## ordered Hg0.75Zn0.25Te [P-43m, #215]
r²SCAN+rVV10 results
ΔH_f: -0.25 eV per atom

## Ra5Ni5F29 [P1, #1]
r²SCAN+U results
ΔH_f: -2.69 eV per atom

## Cs5GdTe4 [P-4m2, #115]
PBE results
ΔH_f: -1.13 eV per atom

## GaAl3As2SbP [Pm, #6]
SevenNet-0 (machine-learned potential) results
ΔH_f: -0.40 eV per atom

## Sr2NbMoO6 [P2_1/c, #14]
HSE06 results
ΔH_f: -2.74 eV per atom

## NaZn4N3 [R-3m]
r²SCANh results
ΔH_f: -0.08 eV per atom

## ZrMo2N3 [Cmc2_1, #36]
PBEsol results
ΔH_f: -0.96 eV per atom

## NaHg [Cmcm]
r²SCAN results
ΔH_f: -0.27 eV per atom
experiment: formation enthalpy -42.6 kJ/mol (298 K)

## Ba2ScWO6 [Fm-3m]
PBE results
ΔH_f: -2.88 eV per atom

## Nb2CN [R-3m, #166]
r²SCAN results
ΔH_f: -0.93 eV per atom

## KSi2(NH)(NH2)N2 [P21]
r²SCAN+rVV10 results
ΔH_f: -0.84 eV per atom

## BaCa(CO3)2 [P63/m]
r²SCAN results
ΔH_f: -2.42 eV per atom

## CaPt2Al [P63/mmc]
r²SCAN results
ΔH_f: -1.00 eV per atom

## BiMn2O2(PO4) [Pnma, #62]
r²SCAN+U results
ΔH_f: -2.16 eV per atom

## ordered Sn0.2Ge0.8Te [R3m, #160]
PBE results
ΔH_f: -0.12 eV per atom

## Rb2GaAlH4 [Pmma, #51]
r²SCAN results
ΔH_f: -0.28 eV per atom

## Hg3AsSe4I [P6_3mc, #186]
HSE06+D3 results
ΔH_f: -0.27 eV per atom

## TiTaC2 [R-3m, #166]
PET-OMAD-S (machine-learned potential) results
ΔH_f: -0.88 eV per atom

## W2IrPt [Pmm2, #25]
PBE results
ΔH_f: -0.28 eV per atom

## PON [Pnma]
HSE06 results
ΔH_f: -1.18 eV per atom
experiment: PON (alloy, I-42d): formation enthalpy -371.7 kJ/mol, or -1.284 eV/atom (298 K, high-temperature solution calorimetry in sodium molybdate melt)

## Nd2(O2)3 [P6/m, #175]
r²SCAN results
ΔH_f: -2.00 eV per atom

## KAuF2 [R-3m, #166]
r²SCAN results
ΔH_f: -1.86 eV per atom

## CaBeGe [P4/nmm, #129]
r²SCAN results
ΔH_f: -0.45 eV per atom

## BaMg2Bi2 [P-3m1, #164]
r²SCAN results
ΔH_f: -0.80 eV per atom